compound	symmetry	case	method	average volume per atom [Å^3/atom]	experiment
SbOCl	P4/nmm	-	r²SCAN+rVV10	17.7	SbOCl (P21/c): volume 22.66 Å³/atom (diffraction)
W₂CuGaAl₄	P222₁	-	DFT-r2SCAN	14.4	-
CaTaWC	P6₃mc	-	DFT-r2SCAN	17.1	-
TlC₄O₂F₂	P-1	-	DFT-PBEsol	13.7	volume 13.59 Å³/atom (293 K, diffraction)
C₂₆H₁₆N₂S₂	P-1	-	r²SCAN+rVV10	9.8	volume 10.41 Å³/atom (293 K, diffraction)
Cu₂ZnGeTe₄	I-4	uniaxial [100] strain of -1%	DFT-PBEsol	26.5	-
Sr₁₀AgO₂(PO₄)₆	P-3	-	DFT-r2SCAN	14.2	-
CuNiO2	Pmmm	3 + 3 superlattice	DFT-r2SCAN	10.2	-
MgGeAs₂	I-42d	-	r²SCAN+rVV10	24.4	-
Ta₂.₂₅V₀.₇₅B₂	P4/mbm	random-alloy phase	DFT-r2SCAN	11.9	-
Co₄Pd₃	I4/mmm	-	DFT-r2SCAN	12.7	-
Cu₄Co₃RhO₈	R-3m	-	r²SCAN+U	10.3	-
LiCoS₂	P-3m1	-	DFT-r2SCAN	14.2	-
Au2Zn2Al	Cmc21	-	PET-OMat-S (machine-learned potential)	16.9	-
CdHg₃Te₄	R3m	at a pressure of 2 GPa	r²SCAN+D3(BJ)-ATM	33.5	-
GaCrV3Se8	R3m	-	DFT-r2SCAN	21.3	-